CuMnSbO6 [P4_2nm] was studied in r2SCAN+U, where its d_NN(Mn–O) equals 1.88 Å, its d_NN(Cu–O) equals 1.96 Å and its d_NN(Sb–O) equals 1.97 Å.
C12H12BrIO2 [P-1] was studied in r2SCAN+rVV10, where its calculated band gap E_g equals 3.62 eV.
Experiment gives Sb2Se3 (Pnma) a Debye temperature of 177.1 K (calorimetric, PPMS relaxation calorimetry). Within r2SCAN+rVV10, Sb2Se3 [P2_1/c] is found to have a bulk modulus divided by modulus of rigidity of 1.41, a longitudinal sound velocity of 2.62 km s⁻¹, a v_t of 1.58 km s⁻¹, an average sound speed v_avg of 1.75 km s⁻¹, a Debye temperature of 170 K and a minimal lattice thermal conductivity (k_min) of 0.34 W/m·K.
Hf6MoPd [I4/mmm] was studied in r2SCAN, where its ħω_p (intraband, unscreened) equals 3.48 eV, its smallest eigenvalue of the unscreened plasma frequency tensor equals 2.74 eV, its lowest plasmon frequency equals 16.85 eV, its solar energy absorption of an opaque layer equals 40 %, its visible light transmission (VLT) through a 10 nm film equals 22 % and its hyperbolic bandwidth equals 0.00 eV.
ordered W0.25Mo0.75 [R-3m] was studied in r2SCAN, where its average frequency weighted by the W partial VDOS equals 150 1/cm and its average frequency weighted by the Mo partial VDOS equals 200 1/cm.
Ba2FeInO5 [Cmc21] was studied in r2SCAN, where its mean-field ordering temperature equals 465 K, its θ_CW equals -451 K, its magnon bandwidth equals 50 meV and its maximum spin wave speed c_max equals 26 km s⁻¹.
Within PBEsol+DMFT, Ni2Cl5F3 [Cm] (at the lattice parameters of Pd2Cl5F3) is found to have a largest persistent d-electron local moment in the paramagnet of 1.621 μB and a largest unscreened (instantaneous) d-shell local moment of 1.760 μB.
Within r2SCAN+U+rVV10, VNICl3 [P-1] is found to have an atomic volume of 25.8 Å^3/atom.
La6Bi3As2Te [C2/m] was studied in r2SCAN+rVV10, where its g(E_F) equals 0.24 per eV per atom.
La3SiO2N3 [Fmm2] was studied in r2SCAN, where its hole mass along the b-axis equals 0.70 m_e, its m_h* (∥ a) equals 0.81 m_e and its m_h* along c equals 3.5 m_e.
Within r2SCAN, a configurationally random alloy of Ba0.9Sr0.1WO4 [I4_1/a] is found to have a heat of formation of -2.88 eV per atom.
the (010) Pd6ZnIn5 surface [C2/m] (6.8-Å-thick slab) was studied in HSE06, where its calculated band gap E_g equals 0.00 eV.